Calculated properties

With DFT (PBEsol), we obtain for Ti6Si2As (P-62m) a volume of 15.4 Å³ per atom. Calculations on ZnGeN2 (R3m) with DFT (PBEsol) yield a volume of 11.5 Å³ per atom. As measured, ZnGeN2 (Pna21) has a volume of 11.40 Å³/atom (diffraction). Calculations on Rb4LaCe3Te8 (R-3m) with r2SCAN+rVV10 yield a volume of 39.9 Å³ per atom. Calculations on Sc3Pt2Al (Immm) with SOGGA yield a volume of 18.4 Å³ per atom.